We ran r2SCAN on EuMgRuH6 (F-43m) and found that its electron density of states mass is 0.91 m_e, its effective density of conduction states at 300 K is 2.2e+19 per cm³, its distance to the next conduction band of its spin is 1.89 eV, its distance to the conduction bottom of the other spin is 0.09 eV, its distance to the next valence band of its spin is 0.00 eV and its distance to the valence top of the other spin is 2.76 eV.
We ran r2SCAN on Na₂MgB₄N₄H₂₀ (I4₁/a, tetragonal) and found that its bulk modulus is 17 GPa.
When a nitrogen-for-oxygen substitution in Sr-hardystonite (Sr₂ZnSi₂O₇) (Wyckoff 2c, x = 0, y = 0.5, z = 0.84) is calculated with DD-RSH-CAM, the transition level above valence band (0/-1) is 3.87 eV and the transition level below conduction band (0/-1) is 4.30 eV.
When BaAgAuGeSe₄ (C2, monoclinic) is calculated with r2SCAN and r2SCAN+rVV10, the electronic permittivity is 7.46, the ionic permittivity is 5.01, the refractive index is 2.73, the birefringence is 0.305, the reflectance below the gap is 0.215 and the electronic polarisability is 35.2 Å³ per formula unit.
We ran r2SCAN on VPd₃Pt₃ (P6₃/m, hexagonal) and found that its net moment is 0.00 μB per atom.
Experimentally, Sr2BN2Br (trigonal) has a density of 3.77 g/cm³ (X-ray density). We ran r2SCAN on Sr₂BN₂Br (R-3m, rhombohedral) and found that its shear modulus is 17.5 GPa, its Young's modulus is 46.9 GPa, its Poisson ratio is 0.34, its density is 3.75 g/cm³, its hydrostatic bulk modulus is 48.9 GPa and its universal anisotropy index is 0.98.
When Co₄Ta₂Si₃Ge (Amm2, orthorhombic) is calculated with PBEsol, the energy of formation is -0.46 eV per atom.
We ran r2SCAN with HSE06 band edges on antisite aluminum on the gallium sublattice in GaAl₃O₆ (P-1, triclinic) (at the defect's most favorable μ limit) and found that its formation energy with Fermi level in mid gap is -0.02 eV.
We ran r2SCAN on HfRhPtAl (I-4m2, tetragonal) and found that its permittivity at 633 nm (ε1) is 11 and its permittivity at 633 nm (ε2) is 23.
Experimentally, K2V3O8 (P4bm) has a highest zone-centre phonon of 972 cm⁻¹ (fresnoite, single crystal, polarised Raman scattering). When K2V3O8 (P4bm) is calculated with r2SCAN+U (remark: without LO-TO splitting), the top optical phonon is 1009 cm⁻¹.
When a chlorine-for-oxygen substitution in brannerite-type MgV₂O₆ (lattice site 4i, frac. coords [0.35, 0, 0.89]) is calculated with r2SCAN with HSE06 band edges, the emission width at 300 K (hole capture at charge 0) is 0.51 eV.
When a vacant copper site in 3R-CuAlO₂ (at the defect's most favorable μ limit) is calculated with r2SCAN with HSE06 band edges, the formation energy with Fermi level at valence band top (charge 0) is 1.83 eV and the formation energy with Fermi level at valence band top (charge -1) is 1.97 eV.
When Ba₂AuZn₄Ga₃ (P-4m2, tetragonal) is calculated with r2SCAN, the field gradient Vzz (Ba) is -3.08 ×10²¹ V/m², the field gradient's asymmetry (Ba) is 0.22, the quadrupole coupling size (Ba) is 17.6 MHz and the highest NQR line (Ba) is 8.86 MHz.
We ran r2SCAN on ScCo4Sn4Ge2 (I-42m) and found that its nearest neighbours (Co–Ge) is 2.38 Å, its nearest neighbours (Co–Sn) is 2.47 Å and its nearest neighbours (Sc–Co) is 2.87 Å.
When an excess electron self-trapped as a small polaron in Na₂S₂O₃ (P2₁/c, monoclinic) is calculated with r2SCAN, the trapping energy is 2.16 eV, the level below conduction band is 4.48 eV and the distortion energy is 2.32 eV.
When SrAu4Sn (F-43m) is calculated with r2SCAN, the mean Bader basin volume (Sr) is 17.3 Å³, the mean Bader basin volume (Au) is 21.5 Å³ and the mean Bader basin volume (Sn) is 25.6 Å³.
We ran r2SCAN on V2Rh6Pt (C2/m) and found that its colour CIELAB (L*) is 89, its colour CIELAB (a*) is 0.00, its colour CIELAB (b*) is 0.00 and its colour CIELAB (C*) is 1.
We ran SevenNet-0 (machine-learned potential) on full-Heusler HfNi₂Sn(110) (Fm-3m, cubic) (4.4 Å thick film) and found that its surface energy is 1.06 J/m².
We ran r2SCAN+rVV10 shifted to the HSE06 gap on Ba₂LaAlSe₅ (Cmc2₁, orthorhombic) and found that its refractive index at 589 nm (along a) is 2.55, its refractive index at 589 nm (along b) is 2.51 and its refractive index at 589 nm (along c) is 2.51.
We ran PBEsol on SrLaGa₄ (I-4m2, tetragonal) and found that its lowest optical phonon at the zone centre (negative if imaginary) is 59.54 cm⁻¹.
In the lab, HgO (Pnma) shows a volume of 16.07 Å³/atom (diffraction). When orthorhombic HgO is calculated with r2SCAN, the volume is 16.7 Å³ per atom.
Experimentally, InS (β, orthorhombic) has a smallest direct gap of 2.58 eV. Experimentally, InS (β, orthorhombic, Pnnm) has a band gap of 2.07 eV (indirect). When InS (P6₃/mmc, hexagonal) is calculated with HSE06, the calculated least direct gap is 1.63 eV and the calculated band gap with spin-orbit coupling is 1.63 eV.
We ran r2SCAN on CaYCuTeS₂ (Cmcm, orthorhombic) (at a temperature of 600 K) and found that its lattice thermal conductivity is 1.4 W/(m K), its isotopically pure lattice thermal conductivity is 1.4 W/(m K), its lattice thermal conductivity in 100 nm grains is 1.2 W/(m K), its lattice thermal diffusivity is 0.86 mm²/s, its isochoric heat capacity is 1.67 MJ/(m³ K) and its heat capacity weighted anharmonic linewidth percent of frequency is 5.5.
When FeCo₆Ni₅ (Immm, orthorhombic) is calculated with PBEsol (remark: without LO-TO splitting), the top optical phonon is 278 cm⁻¹.
We ran r2SCAN on CrNi₆Pt₂ (C2/m, monoclinic) and found that its states at the Fermi level per eV per atom of its element (Cr 3d) is 1.34, its states at the Fermi level per eV per atom of its element (Ni 3d) is 0.92 and its states at the Fermi level per eV per atom of its element (Pt 5d) is 0.47.
We ran r2SCAN with spin–orbit coupling on CaMg₃O₄ (Pmmm, orthorhombic) and found that its r2SCAN gap with the coupling is 4.90 eV.
When N on Se's site in RbAuSe (Cmcm) is calculated with r2SCAN+rVV10 with HSE06 band edges, the transition level above valence band (0/-1) is 1.69 eV and the transition level below conduction band (0/-1) is 0.96 eV.
We ran r2SCAN+rVV10 with HSE06 band edges on a zirconium-for-scandium substitution in Sr₃ScP₃ (P2₁/c, monoclinic) (at the defect's most favorable μ limit) and found that its formation energy with Fermi level in mid gap is 0.25 eV.
When Pnma Pd3B(010) on Cm ScAl3N4(010) [wurtzite (11-20)] is calculated with r2SCAN+rVV10 with HSE06 band edges (remark: this method failed a lab check: a barrier's change between two metals on one substrate), the electron barrier is 2.84 eV and the hole barrier is 2.20 eV.
When Y₂RhIrZn (Imm2, orthorhombic) is calculated with r2SCAN, the elastic constant (C11) is 179 GPa, the elastic constant (C12) is 89.5 GPa, the elastic constant (C13) is 111 GPa, the elastic constant (C22) is 189 GPa, the elastic constant (C23) is 61.8 GPa and the elastic constant (C33) is 206 GPa.
We ran PET-OMat-S (machine-learned potential) on LuAlSn (P-6m2, hexagonal) and found that its lowest optical phonon at the zone centre (negative if imaginary) is 57.01 cm⁻¹.
We ran r2SCAN on the (103) surface of BeSiB2O6 (Fdd2) (remark: may be polar) and found that its surface energy is 1.35 J/m².